DFT results

[r²SCAN + SOC] hexagonal Mo₂Fe₃Ni (space group No. 194): mL(Mo) with spins along the a direction = -0.003 Bohr magnetons
[r²SCAN+rVV10] K2ReCl6 (space group P4/mnc): energy above hull (E_hull) = 0.0 meV per atom, crystal binding energy relative to isolated atoms = 3.60 eV per atom, density = 3.44 g cm⁻³, formation energy per atom including spin-orbit coupling = -1.627 eV per atom [observed: K2ReCl6 (Fm-3m): density = 3.34 g/cm³ (298 K), formation enthalpy = -1333 kJ/mol (solution thermochemistry)]
[TM] Ga3SeS2 (space group Cm): calculated min. direct gap = 1.567 eV
[r²SCAN with HSE06 band edges] tetragonal AgGa₃As₂Se₂ (space group No. 115), Sr_{Ag}, under the most favorable growth conditions for the defect: defect formation energy ΔHD,q (q = +1, EF = EV) = 0.93 eV, defect formation energy ΔHD,q (q = 0, EF = EV) = 1.87 eV, defect formation energy ΔHD,q (q = -1, EF = EV) = 3.37 eV
[r²SCAN] Mg3ZnO4 (space group Imm2), (100) surface, 5.2 Å film: surface ionization potential = 5.29 eV
[r²SCAN+rVV10] orthorhombic Ba₂MnGaTe₅ (space group No. 36): total DOS at the Fermi energy calculated with SOC = 0.23 per eV per atom
[r²SCAN] β-MoSi2 (space group P6222): volume per atom = 13.3 A^3/atom [observed: MoSi2 (I4/mmm): volume = 13.42 Å³/atom (diffraction)]
[r²SCAN + SOC] monoclinic Ga₂Se₂S (space group No. 9), p-type conduction: thermoelectric power at 900 K and a carrier density of 1e+18 cm⁻³ = 717 μV K⁻¹, thermoelectric power at 900 K and a carrier density of 1e+19 cm⁻³ = 519 μV K⁻¹, thermoelectric power at 900 K and a carrier density of 1e+20 cm⁻³ = 324 μV K⁻¹, thermoelectric power at 900 K and a carrier density of 1e+21 cm⁻³ = 145 μV K⁻¹
[r²SCAN] orthorhombic TiPN₃ (space group No. 38): square root of the per-axis mean-square displacement (MSD) of Ti at 0 K = 0.038 Å, square root of the per-axis mean-square displacement (MSD) of P at 0 K = 0.038 Å, square root of the per-axis mean-square displacement (MSD) of N at 0 K = 0.055 Å
[r²SCAN + SOC] rhombohedral K₂NaIrBr₆ (space group No. 148): hole-band spin splitting = 0.00 meV, α (VB spin splitting) = 0.00 eV Å, conduction-band spin splitting = 0.00 meV, conduction-band spin-splitting coefficient α = 0.00 eV Å
[PET-MAD, by classical dynamics] PbY2O2 (space group I4/mmm), temperature: 1200: mean αL (300–1200 K) from uMLIP molecular dynamics = 12.9 ×10⁻⁶ K⁻¹
[r²SCAN+U] tetragonal AlV₂O₄ (space group No. 141), Al 2p3/2 core level: binding energy relative to the Fermi level = 75.44 eV